DFT results

Co3Cu2 (space group P-3m1) by DFT (PBEsol) => calculated electronic band gap 0.00 eV
cubic Ag (silver) (space group Fm-3m, no. 225) by DFT (PBEsol) => atomic volume 16.6 Å³/atom; vs experimental value: volume = 17.06 Å³/atom (diffraction)
rhombohedral SnAuAg (space group R3m, no. 160), with the lattice vectors of AgInSn by r2SCAN meta-GGA => mean nearest-neighbour (NN) spacing 2.923 Å, average Au-site bond length (12 nearest neighbors) 3.157 Å
CsHgGaF6 (space group Pmmm) by r²SCAN+rVV10 => D_calc 4.89 g/cc, decomposition energy (negative if stable) 90 meV atom⁻¹, cohesive energy of the solid 3.62 eV/atom
MgGeP2 (space group R-3m) by DFT (PBEsol) => atomic volume 17.5 Å³/atom
ceria (CeO2) (space group Fm-3m) by SCAN => atomic volume 13.4 Å³/atom; vs experimental value: volume = 13.20 Å³/atom (diffraction)
TaGa3 (space group I4/mmm), +1.2% biaxial strain in the (001) plane by PBEsol+SOC => N(E) within ~0.2 eV of E_F 0.206 states/eV per atom
hexagonal Si2BON3 (space group P-62c, no. 190) by r2SCAN meta-GGA => atomic volume 12.0 Å³/atom
Ni3Ga3Ge4 (space group I4mm) by r2SCAN meta-GGA => magnetization M 0.00 Bohr magnetons per atom
tetragonal TaSiC2 (space group P-4m2, no. 115) by r2SCAN meta-GGA => in-plane ρλ product 9.492 10⁻¹⁶ Ω m², (ρλ)_c 15.05 10⁻¹⁶ Ω m²
Cs2PdBi2 (space group Cmcm), temperature: 300, doping: 20 by scattering in proportion to the density of states in r²SCAN with spin-orbit coupling => S (n-type, 10²⁰ cm⁻³, 300 K, τ ∝ 1/DOS) -193 μV/K, thermopower at p = 10²⁰ cm⁻³ and T = 300 K with a scattering rate proportional to the density of states 187 μV/K
rock-salt LuS (space group Fm-3m), -0.75% biaxial strain in the (001) plane by PET-OMat-S (machine-learned potential) => atomic volume 19.2 Å³/atom; vs experimental value: unstrained LuS (Fm-3m): volume = 18.82 Å³/atom (diffraction)
tetragonal Pd2CaGe2 (space group I4/mmm, no. 139) by r2SCAN meta-GGA => hyperbolic bandwidth 0.00 eV, CIE 1976 a,b chroma 19, lightness index L* 78, CIELAB a* 1, CIE 1976 colour parameter b* 19, minimum plasma frequency over polarization directions 5.29 eV
layered antiperovskite Li7O2Br3 by r²SCAN+rVV10 => magnetization M 0.00 Bohr magnetons per atom
triclinic V2ZnCdO6 (space group P-1, no. 2) by r2SCAN meta-GGA => magnetization M 0.20 Bohr magnetons per atom
tetragonal Pb2Rh (space group I4/mcm, no. 140) by PBEsol with the coupling to phonons => electronic specific heat coefficient γ 5.41 mJ/(mol K²)